First-principles data

tetragonal Ti2Nd2O5S2 (I4/mmm, no. 139)
functional: DFT (r2SCAN)
size of the S NMR quadrupolar coupling CQ: 2.39 MHz
highest ν_NQR(S): 1.19 MHz

monoclinic AuCsS3 (C2/c, no. 15)
functional: hybrid DFT (HSE06)
lowest zone-center optical phonon frequency (negative if imaginary): 15.43 cm-1

Ca2PdO4 (Pbam), self-trapped electron
functional: DFT (r2SCAN)
trapping energy E_trap: 0.42 eV
energy level below the conduction band minimum: 1.13 eV
distortion energy E_dist: 0.71 eV
hopping barrier: 0.15 eV

monoclinic GaCoZr2 (P21/m, no. 11), (110) slab, film 9.1 angstroms in thickness
functional: DFT (PBEsol)
surface energy: 2.17 J/m²

tetragonal InCa (I4/mmm, no. 139)
functional: DFT (r2SCAN)
frequency-pressure slope of the highest phonon mode: 7.4 cm-1/GPa
γi of the highest-frequency mode: 1.40
min. Grüneisen γ (modes ≥ 50 cm-1): 0.2
bulk modulus B: 38 GPa

cubic ZnAgPdHf (F-43m, no. 216)
functional: DFT (r2SCAN)
C_abs/V of a small sphere in water (400–700 nm): 23 μm²/μm³
C_abs/V of a small sphere in water (700–1350 nm): 6.1 μm²/μm³

trigonal MoWSi2C4 (P3m1, no. 156)
functional: hybrid DFT (HSE06)
lowest zone-center optical phonon frequency (negative if imaginary): 86.13 cm-1

amorphous Si23As11Se58Te8
functional: r2SCAN+rVV10
remark: a learned potential made the glass
average Z*(As): 1.33 e
average Z*(Se): -1.13 e
average Z*(Si): 2.25 e
average Z*(Te): -0.13 e

Li2CuCo2O6 (C2/m)
functional: hybrid DFT (HSE06)
calculated Eg^dir: 1.40 eV

monoclinic Ta5ScC4 (C2/m, no. 12)
functional: DFT (r2SCAN)
DOS(EF): 0.32 per eV per atom

zincblende aluminum phosphide
functional: r2SCAN+D3
calculated Eg^dir: 4.02 eV
measured: smallest direct gap = 3.62 eV (experimental value from Madelung's handbook)

tetragonal AgPtHf (P4/nmm, no. 129)
functional: DFT (r2SCAN)
Hf-5d N(EF) per eV per Hf atom: 0.43
Pt-5d N(EF) per eV per Pt atom: 0.099
Ag-4d N(EF) per eV per Ag atom: 0.022